DFT (r2SCAN) gives Nb3Co2Si (Fd-3m, no. 227) an elastic shear modulus of 61 GPa and a Young's modulus of 166 GPa.
r2SCAN+rVV10 predicts that Tl4Ge7S3 (P-3m1) has an elastic shear modulus of 22 GPa and a Young's modulus of 55 GPa.
DFT (r2SCAN) predicts that Y3ZnGa2 (P4/mmm, no. 123) has an elastic shear modulus of 41.8 GPa, a Young's modulus of 105 GPa, a Poisson's ratio of 0.25, a density ρ of 5.76 g/cm3, an incompressibility K of 69.7 GPa and a universal elastic anisotropy (AU) of 0.79.
DFT (r2SCAN) predicts that V5S8 (C2/m, no. 12) has an elastic shear modulus of 51.2 GPa, a Young's modulus of 124 GPa, a Poisson's ratio of 0.21, a density ρ of 3.76 g/cm3, an incompressibility K of 70.1 GPa and a universal elastic anisotropy (AU) of 0.24. In the lab, V5S8 (C2/m) shows a density of 3.9 g/cm³ (single crystal, F2/m setting, measured density).
DFT (r2SCAN) gives Mn3RhSi (P2_13, no. 198) an elastic shear modulus of 72 GPa and a Young's modulus of 182 GPa.
DFT (r2SCAN) gives Zn3Al2S6 (R3, no. 146) an elastic shear modulus of 30.3 GPa, a Young's modulus of 76.4 GPa, a Poisson's ratio of 0.26, a density ρ of 3.22 g/cm3, an incompressibility K of 53.4 GPa and a universal elastic anisotropy (AU) of 0.18.
DFT (r2SCAN) predicts that ZrMn2 (P6_3/mmc, no. 194) has an elastic shear modulus of 79.5 GPa, a Young's modulus of 182 GPa, a Poisson's ratio of 0.14, a density ρ of 6.70 g/cm3, an incompressibility K of 85.0 GPa and a universal elastic anisotropy (AU) of 0.00. In experiments on it, the bulk modulus is 150 GPa (powder, high-pressure X-ray diffraction).
DFT (r2SCAN) predicts that YCu3O4 (Pm-3n, no. 223) has an elastic shear modulus of 53 GPa and a Young's modulus of 145 GPa.
DFT (r2SCAN) predicts that ErCoC (P4_2/mmc, no. 131) has an elastic shear modulus of 70 GPa and a Young's modulus of 180 GPa.
DFT (r2SCAN) predicts that RhAs (Pnma) has an elastic shear modulus of 68.9 GPa, a Young's modulus of 182 GPa, a Poisson's ratio of 0.32, a density ρ of 9.46 g/cm3, an incompressibility K of 172 GPa and a universal elastic anisotropy (AU) of 0.13. As measured, it has a density of 9.72 g/cm³ (cherepanovite).
r2SCAN+rVV10 gives PoTe (P-3m1, no. 164) an elastic shear modulus of 16 GPa and a Young's modulus of 39 GPa.
DFT (r2SCAN) gives Fe4RhAl5 (Pmmm) an elastic shear modulus of 88.3 GPa, a Young's modulus of 220 GPa, a Poisson's ratio of 0.25, a density ρ of 6.06 g/cm3, an incompressibility K of 141 GPa and a universal elastic anisotropy (AU) of 2.0.